formula	symmetry	case	functional	result	measured
NaLaTe2	R-3m	element: Na	r²SCAN, harmonic	ratio of the lowest phonon gap's upper edge to its lower (1 if there is no gap) by r2SCAN 1; zero-point energy by r2SCAN 18.1 meV per atom; vibrational entropy at 298 K by r2SCAN 183.6 J/(mol K); mean frequency of Na's vibrations by r2SCAN 115 cm⁻¹; mean force constant of Na by r2SCAN 19 N/m; root-mean-square displacement of Na along one axis at 0 K by r2SCAN 0.0819 Å	-
trigonal PdCs2C2	No. 164	-	PBEsol	mean linear thermal expansion coefficient at 300 K 20.39 10⁻⁶/K; mean Grüneisen parameter at 300 K 1.226; heat capacity at constant pressure at 300 K 108.20 J/(mol K); entropy at 298.15 K 194.00 J/(mol K)	-
rhombohedral BaZrB2O6	No. 148	-	r²SCAN, quasi-harmonic to first order, at constant pressure	heat capacity at constant pressure at 300 K by r2SCAN 165 J/(mol K)	-
W4ReP4	I4/m	-	PET-OMAD, quasi-harmonic to first order, at constant pressure (on a structure that the potential relaxed and DFT didn't)	heat capacity at constant pressure at 300 K by a learned potential 202.5 J/(mol K)	-
trigonal SrBa2Sb2	No. 156	-	PBEsol, harmonic, at constant volume	harmonic heat capacity at 298 K by PBEsol 123.0 J/(mol K)	-
rhombohedral W2Li3N4	No. 166	-	PET-MAD, harmonic (on a structure that the potential relaxed and DFT didn't)	ratio of the lowest phonon gap's upper edge to its lower (1 if there is no gap) by a learned potential 1; zero-point energy by a learned potential 81.3 meV per atom; vibrational entropy at 298 K by a learned potential 125.1 J/(mol K); harmonic heat capacity at 298 K by a learned potential 153.9 J/(mol K)	-
La3AlO	Pm-3m	-	r²SCAN, harmonic	ratio of the lowest phonon gap's upper edge to its lower (1 if there is no gap) by r2SCAN 1.64; zero-point energy by r2SCAN 29.4 meV per atom; vibrational entropy at 298 K by r2SCAN 186.5 J/(mol K); harmonic heat capacity at 298 K by r2SCAN 117.0 J/(mol K)	-
orthorhombic Pd3AgO3	No. 25	-	a learned potential, harmonic, at constant volume, on a structure that the potential relaxed and DFT didn't	harmonic heat capacity at 298 K by a learned potential 140.0 J/(mol K)	-
hexagonal InPtLa	No. 189	-	r²SCAN with the coupling to phonons	Sommerfeld coefficient γ in r2SCAN 8.89 mJ/(mol K²)	Sommerfeld coefficient = 7.35 mJ/(mol K²) (at a low temperature, from the heat capacity, on a polycrystal)
NaAcPo2	R-3m	element: Na	r²SCAN, harmonic, at constant volume	harmonic heat capacity at 298 K by r2SCAN 98.4 J/(mol K)	-
AlB2-type NbB2	P6/mmm	at 8 GPa	PET-OMAD-S (machine-learned potential)	lowest optical phonon at the zone centre (negative if imaginary) 423.4 cm⁻¹; mean linear thermal expansion coefficient at 300 K 6.906 10⁻⁶/K; thermal expansion coefficient across the c axis at 300 K 2.785 10⁻⁶/K; thermal expansion coefficient along the c axis at 300 K 15.15 10⁻⁶/K; mean Grüneisen parameter at 300 K 1.754; heat capacity at constant pressure at 300 K 49.08 J/(mol K)	NbB2 (P6/mmm) at ambient pressure: linear thermal expansion coefficient = 8 10⁻⁶/K, linear thermal expansion coefficient = 5.51 10⁻⁶/K (polycrystal, in the basal plane, 298 to 1023 K, high-temperature X-ray diffraction), linear thermal expansion coefficient = 8.4 10⁻⁶/K (along c), heat capacity = 11.445 cal/(mol K) (298 K)
Nd4N3H	Pm-3m	-	a learned potential, quasi-harmonic to first order, at constant pressure, on a structure that the potential relaxed and DFT didn't	heat capacity at constant pressure at 300 K by a learned potential 170.4 J/(mol K)	-
WC-type MoC	-	at 10 gigapascals	PET-OMAD-S (machine-learned potential)	lowest optical phonon at the zone centre (negative if imaginary) 618.1 cm⁻¹; mean linear thermal expansion coefficient at 300 K 4.358 10⁻⁶/K; thermal expansion coefficient across the c axis at 300 K 4.396 10⁻⁶/K; thermal expansion coefficient along the c axis at 300 K 4.283 10⁻⁶/K; mean Grüneisen parameter at 300 K 1.640; heat capacity at constant pressure at 300 K 34.68 J/(mol K)	MoC (hexagonal) at ambient pressure: linear thermal expansion coefficient = 5.76 10⁻⁶/K; MoC (phase not stated) at ambient pressure: heat capacity = 30.9 J/(mol K) (298.15 K)
CsCl-type CuY	-	-	PBEsol	mean linear thermal expansion coefficient at 300 K 12.88 10⁻⁶/K; mean Grüneisen parameter at 300 K 1.464; heat capacity at constant pressure at 300 K 50.36 J/(mol K); entropy at 298.15 K 86.06 J/(mol K)	-
AlH3	R-3c	at 4.5 GPa	PBEsol	entropy at 298.15 K 29.296 J/(mol K)	AlH3 (hexagonal, R-3c) at ambient pressure: standard entropy = 30 J/(mol K) (298.15 K)
HfTe	P-6m2	element: Te	r²SCAN+rVV10, harmonic, at constant volume	harmonic heat capacity at 298 K by r2SCAN 48.0 J/(mol K)	-
rhombohedral CrCuF6	No. 148	-	harmonic phonons (r²SCAN+U, with PBE+U's Born charges)	ratio of the lowest phonon gap's upper edge to its lower (1 if there is no gap) by r2SCAN+U 1; zero-point energy by r2SCAN+U 58.7 meV per atom; vibrational entropy at 298 K by r2SCAN+U 160.0 J/(mol K); harmonic heat capacity at 298 K by r2SCAN+U 161.6 J/(mol K)	-
tetragonal ZrTi2C3	No. 139	-	PBEsol	lowest optical phonon at the zone centre (negative if imaginary) 206.7 cm⁻¹; mean linear thermal expansion coefficient at 300 K 5.931 10⁻⁶/K; mean Grüneisen parameter at 300 K 1.606; heat capacity at constant pressure at 300 K 109.26 J/(mol K); entropy at 298.15 K 87.66 J/(mol K)	-
alpha-NiS	-	double counting: fixed, kelvin: 600	PBEsol+DMFT at 600 K with a fixed double counting, paramagnetic	mass enhancement by DMFT 1.6; electronic heat capacity coefficient γ by DMFT, per formula unit 4.7 mJ/(mol K²); paramagnet's largest lasting local moment along one axis by DMFT 0.2 μB; largest instantaneous local moment along one axis by DMFT 1.11 μB	NiS (nickel arsenide structure, P63/mmc): Sommerfeld coefficient = 7.12 mJ/(mol K²) (metallic phase stabilised by non-stoichiometry)
bcc Mo	-	-	PBEsol	mean linear thermal expansion coefficient at 300 K 4.998 10⁻⁶/K; mean Grüneisen parameter at 300 K 1.648; heat capacity at constant pressure at 300 K 23.79 J/(mol K); entropy at 298.15 K 28.80 J/(mol K)	linear thermal expansion coefficient = 5.1 10⁻⁶/K (bcc, 293 K), Grüneisen parameter = 1.57 (bcc, 298 K, from expansion, compressibility and heat capacity), heat capacity = 24.1 J/(mol K) (bcc, 293 K), standard entropy = 28.7 J/(mol K) (298.15 K, evaluated compilation)
orthorhombic IrMgGe	No. 62	element: Ge	r²SCAN, harmonic	ratio of the lowest phonon gap's upper edge to its lower (1 if there is no gap) by r2SCAN 1; zero-point energy by r2SCAN 32.9 meV per atom; vibrational entropy at 298 K by r2SCAN 98.1 J/(mol K); mean frequency of Ge's vibrations by r2SCAN 200 cm⁻¹; mean force constant of Ge by r2SCAN 193 N/m; root-mean-square displacement of Ge along one axis at 0 K by r2SCAN 0.0385 Å	-
monoclinic V2O5	No. 11	-	r²SCAN+rVV10, harmonic, at constant volume	harmonic heat capacity at 298 K by r2SCAN 123.9 J/(mol K)	V2O5 (Pmmn): heat capacity = 127.8 J/(mol K) (298.15 K)
tetragonal ThSbTe	No. 129	-	PBEsol, harmonic	top of the phonon spectrum by PBEsol 155 cm⁻¹; most imaginary phonon (negative, or 0 if there is none) by PBEsol 0 cm⁻¹; lowest optical phonon at Γ (negative if imaginary) by PBEsol 53 cm⁻¹; harmonic heat capacity at 298 K by PBEsol 73.2 J/(mol K); mean frequency of Te's vibrations by PBEsol 106 cm⁻¹; root-mean-square displacement of Te along one axis at 298 K by PBEsol 0.087 Å	-
antiperovskite Sr3SbN	-	element: Sr	PET-MAD, harmonic (on a structure that the potential relaxed and DFT didn't)	ratio of the lowest phonon gap's upper edge to its lower (1 if there is no gap) by a learned potential 1.12; zero-point energy by a learned potential 27.3 meV per atom; vibrational entropy at 298 K by a learned potential 198.0 J/(mol K); harmonic heat capacity at 298 K by a learned potential 117.5 J/(mol K); mean frequency of Sr's vibrations by a learned potential 108 cm⁻¹; root-mean-square displacement of Sr along one axis at 298 K by a learned potential 0.118 Å	-